DFT results

Zn8In (space group I4/mmm) / r²SCAN / width of hyperbolic range: 0.00 eV / mean interband ε2 from 800 to 2500 nm: 15
CoNi2Rh (space group I4/mmm) / r²SCAN / net magnetic moment: 1.1 μB per atom
rhombohedral BiAuSeS (space group #160), p-type conduction / r²SCAN + spin-orbit coupling (remark: The undoped crystal's own electrons and holes change the coefficient by 10 μV/K or more up to 10¹⁹ per cm³ at 600 K and up to 10²⁰ at 900 K, and the second set's often at heavier doping and lower temperature too. Those values, of which some even have their sign reversed, hang on the gap, and on giving electrons and holes the same relaxation time. r2SCAN usually makes a gap too narrow. HSE06 gives these bands a gap of 0.71 eV) / Seebeck coefficient at 300 K (doping 1e+18 per cm³): 658 μV/K / Seebeck coefficient at 300 K (doping 1e+19 per cm³): 461 μV/K / Seebeck coefficient at 300 K (doping 1e+20 per cm³): 270 μV/K / Seebeck coefficient at 300 K (doping 1e+21 per cm³): 107 μV/K
rhombohedral SbLaO3 (space group #160) / vdW-DF-cx / hole mass (harmonic mean over directions): 1.208 m_e / highest zone-centre vibration of the computed cell: 663.7 cm⁻¹
half-Heusler ScRhTe, conduction electrons / r²SCAN + spin-orbit coupling (remark: The undoped crystal's own electrons and holes change the coefficient by 10 μV/K or more up to 10¹⁹ per cm³ at 900 K, and the second set's often at heavier doping and lower temperature too. Those values hang on the gap, and on giving electrons and holes the same relaxation time. r2SCAN usually makes a gap too narrow. HSE06 gives these bands a gap of 0.91 eV) / Seebeck coefficient at 900 K (doping 1e+18 per cm³): -86 μV/K / Seebeck coefficient at 900 K (doping 1e+19 per cm³): -510 μV/K / Seebeck coefficient at 900 K (doping 1e+20 per cm³): -356 μV/K / Seebeck coefficient at 900 K (doping 1e+21 per cm³): -174 μV/K
Na2BiScS4 (space group P2/m) / r²SCAN / energy above hull: 19 meV/atom / cohesive energy: 3.96 eV/atom / density: 4.03 g/cm³ / formation energy with spin-orbit coupling: -1.383 eV/atom
rhombohedral Zr3Fe8Sn (space group #160) / r²SCAN / largest atomic moment: 2.59 μB / magnetisation: 1.05 T / size of the spin polarisation at Fermi level: 21 % / lead of parallel spins over the best other order: 34 meV per magnetic atom
orthorhombic Zr3CBi (space group #65) / r²SCAN / wavelength (dip in reflectance): 440 nm / reflectance (dip in reflectance): 40 %
tetragonal In2GaTe2S (space group #99) / LAK / density of states within about 0.2 eV of the Fermi level: 0.326 states/eV per atom
tetragonal TiNbVSn (space group #129) / r²SCAN / largest atomic moment: 2.08 μB / magnetisation: 0.00 T / size of the spin polarisation at Fermi level: 0.00 % / lead of parallel spins over the best other order: -150 meV per magnetic atom
FeRuRhSn (space group F-43m) / r²SCAN / largest atomic moment: 3.40 μB / magnetisation: 0.92 T / size of the spin polarisation at Fermi level: 30 % / lead of parallel spins over the best other order: 161 meV per magnetic atom
glassy Ga16Te32Se52 (at.%) / r²SCAN with HSE06's shift (remark: a learned potential made the glass) / refractive index at 1550 nm: 3.670
tetragonal Pt4ZnGe2 (space group #123) / r²SCAN+SOC (remark: doubtful: it includes the strain energy of another functional's geometry) / formation energy: -0.3 eV per atom
C4H12F10N2Th2 (space group P21/c) / r²SCAN + spin-orbit coupling / r2SCAN gap with the coupling: 7.18 eV
monoclinic CsBiGeS4 (space group #14) / r²SCAN+rVV10 / bulk modulus: 21 GPa
tetragonal Ni5Zn2GaB2 (space group #127) / r²SCAN / states at the Fermi level per eV per atom of its element (Ni 3d): 0.49 / states at the Fermi level per eV per atom of its element (Zn 3d): 0.008 / states at the Fermi level per eV per atom of its element (Ga 4s): 0.038 / states at the Fermi level per eV per atom of its element (Ga 4p): 0.24 / states at the Fermi level per eV per atom of its element (B 2p): 0.26
tetragonal Sr2MgPd4Sb3 (space group #115), biaxially strained by +2.4% in the (100) plane / v2-sregTM / density of states within about 0.2 eV of the Fermi level: 0.438 states/eV per atom
amorphous Si50Al40Ge10 oxide / r²SCAN+rVV10 (remark: a learned potential made the glass; this method failed its lab check; its conductivities tend to be low) / Allen-Feldman thermal conductivity at 300 K: 0.939 W/(m K) / thermal diffusivity at 300 K: 0.479 mm²/s
orthorhombic AuSn (space group #62) / r²SCAN / states at the Fermi level: 0.44 per eV per atom
trigonal MgCrF6 (space group #149) / r²SCAN+U / hole mass (in the ab plane): 7.6 m_e
cubic TiN(100) grown on AlB2-type YSi2(10-10) / r²SCAN+rVV10 / work of separation: 1.17 J/m² / shortest distance across: 1.89 Å / contact potential: -1.74 eV
chalcopyrite CdSiAs2 / GGA-PBE / computed band gap: 0.4 eV [experimental value: band gap 1.55 eV]
tetragonal Pt5InBi (space group #123) / r²SCAN / mean Bader basin volume (Pt): 18.9 Å³ / mean Bader basin volume (In): 12.6 Å³ / mean Bader basin volume (Bi): 20.1 Å³
hexagonal BaNbS3 (space group #194) / r²SCAN / shear modulus: 13.0 GPa / Young's modulus: 36.0 GPa / Poisson ratio: 0.39 / density: 4.57 g/cm³ / hydrostatic bulk modulus: 51.9 GPa / universal anisotropy index: 25